Calculated properties

formula & symmetry & case & functional & remark & result & experimental value \\
\hline
CaMg4Pd & Cmcm & wavelength: 532, thickness: 10 & DFT-PBEsol & - & minimum plasma energy over polarizations 4.59 eV; intermediate-to-maximum principal plasma frequency ratio 0.88; spectral reflectance at 532 nm 80 %; plasmonic figure of merit −ε′/ε″ at 532 nm 1.99; CIE L* 92; color coordinate a* -1 & - \\
Mo$_4$S$_3$Se$_4$Te & Pm, No. 6 & P$_{Se}$ (site 4 of 4), 1 in 8 & SevenNet-0+D3(BJ) (machine-learned potential) & - & energy of substitution 0.6 eV & - \\
kesterite copper zinc germanium sulfide & - & - & DFT-PBE & - & theoretical band gap 0.5 eV & band gap = 2.25 eV (single crystal, spectroscopic ellipsometry at room temperature) \\
C15 GdPt$_2$ & - & - & DFT-r2SCAN & the magnetic order is undecided & net magnetic moment μ 2.4 Bohr magnetons per atom & net moment = 2.33 μB/atom (roughly, by magnetic measurements) \\
AcGa$_2$ & P6/mmm, No. 191 & - & DFT-r2SCAN & - & E$_{form}$ -0.8 eV/atom & - \\
B3N2Sb & I-4m2 & - & DFT-PBEsol & - & cell volume per atom 10 Å3/atom & - \\
Sr2RuH6 & Fm-3m & - & DFT-r2SCAN & - & theoretical minimum direct energy gap 2.63 eV & - \\
Zr$_2$NiP & P2$_1$/m, No. 11 & (010) slab, 7.3 Å film & DFT (LDA) & doubtful: it includes the strain energy of another functional's geometry & surface energy γ 2.4 J/m² & - \\
NbTa$_2$ & P$\bar{3}$m1, No. 164 & on the lattice of NbMo2 & DFT-r2SCAN & - & average DOS within approximately ±0.2 eV of the Fermi level 1.109 states/eV per atom; mean Fermi velocity ⟨v$_F$⟩ 4.371 10⁵ m/s; orientationally averaged unscreened plasma frequency 7.683 eV; intraband plasma frequency ω$_p$ (E ∥ ab) 7.705 eV; c-axis Drude plasma frequency 7.640 eV; ⟨ρλ⟩ (orientational average) 5.218 10⁻¹⁶ Ω m² & - \\
Ca$_3$NSb & Pm$\bar{3}$m, No. 221 & -2% biaxial strain in the (111) plane & DFT-PBEsol & - & lowest ω$_{opt}$(Γ) (< 0 if imaginary) 100.6 cm-1; mean phonon thermal conductivity κ$_{ph}$ at a temperature of 300 K 6.823 W m-1 K-1; lattice contribution to the thermal conductivity normal to the c axis at 300 K 7.003 W m-1 K-1; c-axis phonon thermal conductivity κ$_{ph}$ at T = 300 K 6.461 W m-1 K-1; mean κ$_{lat}$ of the monoisotopic crystal at T = 300 K 6.956 W m-1 K-1 & - \\
Li2Hg2Zn & P4/m & - & r²SCAN, for the best-conducting or the mean polarisation & - & lowest plasmon energy ħω_p (highest-conductivity or averaged polarization) 9.65 eV & - \\
Sr$_3$P$_4$ & Fdd2, No. 43 & - & DFT-r2SCAN & - & net magnetic moment μ 0.0 Bohr magnetons per atom & - \\
La$_5$InTe$_8$ & I$\bar{4}$, No. 82 & temperature: 300 & Boltzmann equation in PET-MAD, on a structure that the potential relaxed and DFT didn't & - & average phonon thermal conductivity at 300 K from Boltzmann transport with an ML potential 0.75 W m-1 K-1; lattice thermal conductivity along the most conductive direction at 300 K from the Boltzmann transport equation with a machine-learned potential 0.81 W m-1 K-1; Boltzmann-transport lattice thermal conductivity κ$_l$ along the poorest-conducting direction at 300 K from a machine-learned force field 0.73 W m-1 K-1; κ$_L$ anisotropy (max/min) at 300 K from the phonon BTE with an ML potential 1.11; MLIP-BTE average κ$_{lat}$ at 300 K with no isotope scattering 0.76 W m-1 K-1; MLIP-BTE average phonon linewidth normalized by frequency at 300 K 2.2 % & - \\
Sc$_2$TiTc$_3$ & P$\bar{3}$m1, No. 164 & - & DFT-PBEsol & - & E$_{form}$ -0.2 eV/atom & - \\
Li$_2$AuIn & F$\bar{4}$3m, No. 216 & - & DFT (LDA) & - & K$_0$ 71 GPa & - \\
marcasite-type osmium diphosphide & - & - & DFT-PBEsol & - & elastic Debye temperature θ$_D$ 558.7 K & - \\
Ba$_5$H$_2$O$_2$I$_4$ & P$\bar{4}$, No. 81 & - & r²SCAN+rVV10 & - & volumetric mass density 4.86 g/cm³; energy relative to competing phases 123 meV atom⁻¹; E$_{coh}$ per atom 4.08 eV/atom & - \\
β-tin & I4$_1$/amd, No. 141 & -2.4% biaxial strain in the (001) plane, other dimensions held & PET-OMAD-S (machine-learned potential) & - & lowest ω$_{opt}$(Γ) (< 0 if imaginary) 46.04 cm-1 & - \\
D022 vanadium trialuminide & - & at 3 GPa & DFT (LDA) & - & mean Fermi velocity ⟨v$_F$⟩ 2.185 10⁵ m/s & - \\
TlAgAsTe2 & P21/c & - & DFT-HSE06 & - & theoretical minimum direct energy gap 1.32 eV & - \\
manganese metavanadate & I4/mmm, No. 139 & - & DFT-r2SCAN & - & volumetric mass density 1.67 g/cm³; energy relative to competing phases 63 meV atom⁻¹; E$_{coh}$ per atom 5.69 eV/atom & - \\
rhombohedral CaSnN2 & No. 166 & - & DFT-PBEsol & - & E$_{form}$ 0.0 eV/atom & - \\
alpha-iron & - & - & DFT-PBE & - & electronic density of states at the Fermi level N(E$_F$) 1.031 states/eV per atom; mean Fermi velocity ⟨v$_F$⟩ 3.829 10⁵ m/s; spin polarization near E$_F$ 47.07 %; highest spin moment of any atom 2.290 μ_B & ordered moment = 2.22 μB (bcc, for Fe, polarised neutron diffraction) \\
sodium manganese dioxide & I4$_1$/amd, No. 141 & - & DFT-r2SCAN & - & maximum on-site magnetic moment 3.25 μ_B; saturation magnetisation μ_0M_s 0.00 T; ferromagnetic stabilization energy relative to the lowest competing magnetic order -71 meV per magnetic atom & NaMnO2 (C2/m): ordered moment = 2.92 μB (for Mn, neutron powder diffraction) \\
ScPd5H2 & Cmmm & - & DFT-r2SCAN & - & volumetric mass density 9.81 g/cm³; energy relative to competing phases -1 meV atom⁻¹; E$_{coh}$ per atom 4.15 eV/atom; DOS(E$_F$) 0.23 per eV per atom & - \\
ScAlN$_2$ & P3m1, No. 156 & +2.4% biaxial strain in the (0001) plane & DFT-PBEsol & - & elastic modulus C$_{33}$ 96.66 GPa; elastic modulus C$_{44}$ 99.33 GPa; E(ε) − E(0) 6.443 meV atom⁻¹; mean biaxial stress (tension positive) 2.894 GPa; polycrystalline Poisson's ratio ν (Hill average) 0.329; longitudinal wave velocity of the polycrystalline aggregate 6.723 km/s & - \\
CdSe & P63/mmc & - & PET-OMAD-S (machine-learned potential) & - & cell volume per atom 23 Å3/atom & CdSe (P63mc): volume = 28.05 Å³/atom (diffraction) \\
geikielite (magnesium titanate) & R$\bar{3}$, No. 148 & - & DFT-PBEsol & - & polycrystalline shear modulus in the Voigt-Reuss-Hill approximation 89.96 GPa; modulus of elasticity (Hill average) 230.4 GPa; elastic modulus C$_{11}$ 331.3 GPa; elastic modulus C$_{12}$ 144.6 GPa; elastic modulus C$_{13}$ 93.47 GPa; elastic modulus C$_{33}$ 270.7 GPa & - \\
Zr$_3$Tc$_2$Zn & P$\bar{3}$m1, No. 164 & - & DFT-PBE & - & E$_{form}$ -0.4 eV/atom & - \\
B2 MgAg & - & at 2.5 GPa & DFT-PBEsol & - & K$_0$ 84 GPa & MgAg (beta', Pm-3m) at ambient pressure: bulk modulus = 66.2 GPa (single crystal, 250 K, from single-crystal elastic constants) \\
SrTa2S4 & Pmm2 & temperature: 300 & Boltzmann equation in PBEsol & - & average lattice thermal conductivity at 300 K from the Boltzmann transport equation (PBEsol) 12.73 W m-1 K-1 & - \\
ScBi2SbTe6 & Cm & sheet, 1 layer & PBE+D3(BJ) & - & cleavage energy E$_{cl}$ 0.4 J/m² & - \\